Calculated properties

[r²SCAN+rVV10] SnCdAg2Se2S2 [Fmm2]: CBM effective mass = 0.10 m_0
[HSE12s] Fe17La2 [R-3m]: net magnetization = 2.49 μB/atom
[DD-RSH-CAM] bixbyite Dy2O3, Fe in an interstitial position (Fe_i) (remark: 4f levels left out): (−/0) level relative to the valence band maximum = 6.39 eV, (−/0) level's depth below the conduction band minimum = 0.52 eV
[r²SCAN] Sn4Ag3MgSr2 [P-4m2]: density of states at the Fermi level with spin-orbit coupling = 0.41 per eV per atom
[r²SCAN] Ce2O2Te [I4/mmm], (001) surface, ending in half a plane of Te over Ce: vertical relaxation of surface tellurium (negative towards the centre of the slab) = -0.29 Å
[r²SCAN] AlSc6Sb2 [P-62m]: Sc 3d electron count per atom (filled states) = 1.9, centre of gravity of the occupied Sc 3d states with respect to the Fermi energy = -1.56 eV, Al 3p electron count per atom (filled states) = 2.9, centre of gravity of the occupied Al 3p states with respect to the Fermi energy = -1.81 eV, Sb 5s electron count per atom (filled states) = 1.6, centre of gravity of the occupied Sb 5s states with respect to the Fermi energy = -10.18 eV
[GGA-PBEsol] Zn9Mg2Ca [C2/m] (remark: doubtful: it relaxed to a cell whose proportions differ from the given one's by over 8%): DOS within ~0.4 eV of E_F = 0.291 states/eV per atom
[MACE-MPA-0 (machine-learned potential)] La2CoCuSi4 [Amm2]: bulk elastic modulus = 91 GPa
[HSE] C16H22O2 [P-1]: theoretical band gap = 5.16 eV
[r²SCAN with HSE06's shift] Se0.53Si0.47 glass (remark: a learned potential made the glass; this method failed a lab check: Tauc gap, between like materials): theoretical optical band gap (Tauc) = 1.96 eV
[r²SCAN] ZrRhAu2 [I-4m2]: plasma frequency ω_p = 4.38 eV, rms Fermi velocity ⟨v_F²⟩^(1/2) = 6.19 ×10⁵ m/s, ρ·λ = 16.5 ×10⁻¹⁶ Ω m², lowest plasma frequency ω_p = 4.10 eV, maximum plasma frequency = 4.88 eV, ρλ product along the best axis = 13.1 ×10⁻¹⁶ Ω m²
[HSE] Bi2Ba6P [P21/c]: theoretical band gap = 0.00 eV
[r²SCAN] Ni2FeTa [P4/mmm]: average Ta Bader charge = 1.20 e, average Fe Bader charge = -0.13 e, average Ni Bader charge = -0.53 e
[r²SCAN+rVV10] Ge2S3Br2 [P-1]: heat of formation = -0.50 eV atom⁻¹
[r²SCAN+rVV10] Sr3SiO [Pnma]: average volume per atom = 25.3 Å^3/atom; vs expt.: volume = 25.54 Å³/atom (diffraction)
[r²SCAN] ordered In0.25Al0.75As [Pmm2] (remark: without LO-TO splitting): maximum zone-center phonon frequency (no LO-TO splitting) = 378 cm⁻¹
[r²SCAN+rVV10] InSnOx glass (In:Sn = 64:36) (remark: a learned potential made the glass): harmonic specific heat at 100 K = 0.161 kJ/(kg K), harmonic specific heat at 150 K = 0.235 kJ/(kg K), harmonic specific heat at 200 K = 0.292 kJ/(kg K), harmonic specific heat at 250 K = 0.334 kJ/(kg K), harmonic specific heat at 300 K = 0.364 kJ/(kg K), harmonic specific heat at 400 K = 0.401 kJ/(kg K)
[r²SCAN] PdRh3La2NaGe3 [P-4m2]: theoretical band gap = 0.00 eV
[r²SCAN+rVV10] film of Ga2AsP(100) [P-4m2] [zincblende (110)] on BaTiO3(11-20) [R3m]: ideal work of separation (W_sep) = 1.26 J/m², shortest film–substrate distance = 1.96 Å, interfacial dipole shift = 1.97 eV
[r²SCAN] Al2Zr3Sc3 [Pmmm]: Sc 3d electron count per atom (filled states) = 1.8, centre of gravity of the occupied Sc 3d states with respect to the Fermi energy = -1.25 eV, Zr 4d electron count per atom (filled states) = 3.2, centre of gravity of the occupied Zr 4d states with respect to the Fermi energy = -1.33 eV, Al 3p electron count per atom (filled states) = 2.6, centre of gravity of the occupied Al 3p states with respect to the Fermi energy = -2.05 eV
[HSE06+SOC] Mg2CaSbAs [P3m1]: relaxation-time-normalized electrical conductivity of the undoped crystal at 900 K = 0.0022 ×10¹⁸ per Ω m s
[r²SCAN+rVV10] C17H7BrMnNO4 [P-1]: C 2p electron count per atom (filled states) = 2.6, mean energy of the filled carbon 2p states measured from the valence band edge = -5.27 eV, O 2p electron count per atom (filled states) = 4.4, mean energy of the filled oxygen 2p states measured from the valence band edge = -6.46 eV, Br 4p electron count per atom (filled states) = 5.0, mean energy of the filled bromine 4p states measured from the valence band edge = -2.80 eV
[r²SCAN+rVV10 with HSE06 band edges] ordered Ga0.75Al0.25Sb [P-43m], C dopant on a Sb site (C_Sb), under the most favorable growth conditions for the defect: formation energy E_f of the defect with charge 0 for a Fermi level at the top of the valence band = 2.54 eV, formation energy E_f of the defect with charge -1 for a Fermi level at the top of the valence band = 2.56 eV
[derived from AMSET without the carriers' screening of phonons (r²SCAN's bands fitted to HSE06's, with spin-orbit coupling), and from the phonons' Boltzmann equation (r²SCAN)] V2Mg3O8 [R-3m]: n-type zT_max at 900 K with κ_lat extrapolated from 300 K = 0.030
[r²SCAN] MnTa3B7 [Cmcm]: heat of formation = -0.64 eV atom⁻¹
[r²SCAN] BiZr4SbP2 [P-6m2]: imaginary part of the interband dielectric function at 3 eV = 19, imaginary part of the interband dielectric function at 5 eV = 8.6
[DFT-LDA] Al2CoFe [I41/amd]: heat of formation = -0.56 eV atom⁻¹
[r²SCAN+rVV10] C16H19NO2S [P-1]: energy separation between the two highest valence bands = 0.05 eV
[r²SCAN+rVV10] PaCuTlTe4 [P21/m]: electronic density of states at the Fermi level N(E_F) = 0.19 per eV per atom
[r²SCAN] hR24-WB3: shear strain corresponding to the ideal shear strength = 18 %, ideal strength τ_max for (001)[100] shear = 37.8 GPa
[r²SCAN+SOC] SnSrS2 [P21/c], holes: S at carrier concentration 1e+18 cm⁻³ and T = 300 K = 406 μV K⁻¹, S at carrier concentration 1e+19 cm⁻³ and T = 300 K = 217 μV K⁻¹, S at carrier concentration 1e+20 cm⁻³ and T = 300 K = 75 μV K⁻¹, S at carrier concentration 1e+21 cm⁻³ and T = 300 K = 39 μV K⁻¹
[r²SCAN+rVV10] InLaBa3Se6 [R-3c]: energy separation between the two highest valence bands = 0.00 eV